Calculated properties

formula & space group & case & experimental value & functional & remark & result \\
\hline
HgTe & Pnma, orthorhombic & - & HgTe (F-43m): shear modulus 14.7 GPa, Young's modulus 39.4 GPa (290 K, Hill average from single-crystal stiffnesses), Poisson's ratio 0.344 (isotropic average of measured elastic constants), longitudinal speed of sound 2.76 km/s (298 K) & r²SCAN+D3(BJ) & - & modulus of rigidity (Hill average) 9.01 GPa; Young's modulus (Voigt–Reuss–Hill average) 23.60 GPa; Poisson's ratio (Hill) 0.310; longitudinal sound velocity v_l (polycrystalline) 2.002 km s⁻¹; transverse elastic wave velocity in the polycrystal 1.050 km s⁻¹ \\
BeCd₂SSe₂ & P3m1, trigonal & - & - & PET-MAD-S 1.6 (machine-learned potential) & without LO-TO splitting & maximum zone-center phonon frequency (no LO-TO splitting) 365 cm-1 \\
BaNbO₃ & P6₃/mmc, hexagonal & free carriers (electrons) & - & r²SCAN with spin–orbit coupling & The undoped crystal's own electrons and holes change the coefficient by 10 μV/K or more up to 10¹⁹ per cm³ at 300 K, up to 10²⁰ at 600 K and up to 10²¹ at 900 K, and the second set's often at heavier doping and lower temperature too. Those values, of which some even have their sign reversed, hang on the gap, and on giving electrons and holes the same relaxation time. r2SCAN usually makes a gap too narrow. HSE06 gives these bands a gap of 0.84 eV & thermoelectric power (TEP) at 900 K with doping of 1e+21 per cubic centimetre -138 μV K⁻¹ \\
In₂TeSe₂ & I4₁md, tetragonal & interstitial H atom (Hᵢ), in the growth limit that most favours this defect & - & r²SCAN+rVV10 with HSE06 band edges & further charges may be stable & defect formation energy at the valence band maximum (q = +1) 0.37 eV; defect formation energy at the valence band maximum (q = -1) 3.44 eV \\
CuSn(BO3)2 & P-1 & - & - & r2SCAN meta-GGA & - & net magnetization 0.00 μB per atom \\
Ni₃Ge₂ & Pmma, orthorhombic & - & - & r2SCAN meta-GGA & - & highest phonon energy ħω_max 44 meV \\
CdBeSe2 & Pna21 & interstitial H & - & r²SCAN with HSE06 band edges & - & (+1/-1) level relative to the valence band maximum 1.64 eV; (+1/-1) level's depth below the conduction band minimum 1.18 eV \\
Ce₃MgAlS₇ & P6₃, hexagonal & - & - & r2SCAN meta-GGA & - & electron density-of-states effective mass 15 m_e; 300 K effective density of conduction-band states N_C 1.5e+21 cm⁻³; energy separation to the next conduction band of the same spin 0.00 eV; energy offset to the CBM of the other spin channel 0.56 eV; hole DOS effective mass 35 m_e; VB effective density of states at 300 K 5.3e+21 cm⁻³ \\
YTi2Co2 & I4/mmm & - & - & r2SCAN meta-GGA & metallic, and in good metals electrons carry most of the heat & bulk modulus divided by modulus of rigidity 3.19; P-wave velocity V_P 5.51 km s⁻¹; speed of sound (transverse waves) 2.59 km s⁻¹; mean sound velocity v_m 2.92 km s⁻¹; θ_D 340 K; minimal lattice thermal conductivity (k_min) 0.91 W/m-K \\
(0001)-oriented KSr₂As surface & R3̄m, rhombohedral & - & - & r²SCAN+rVV10 & - & specific surface energy 0.22 J m-2 \\
Na2UBr6 & P-3m1 & - & - & HSE06 hybrid DFT & - & highest U on-site moment magnitude within atom-centered spheres 1.93 μB \\
LiNbO3-type MgTiO₃ & R3c, rhombohedral & - & MgTiO3 (R-3): volume 10.26 Å³/atom (diffraction) & HSE06 hybrid DFT & - & volume per atom 10.1 Å3/atom \\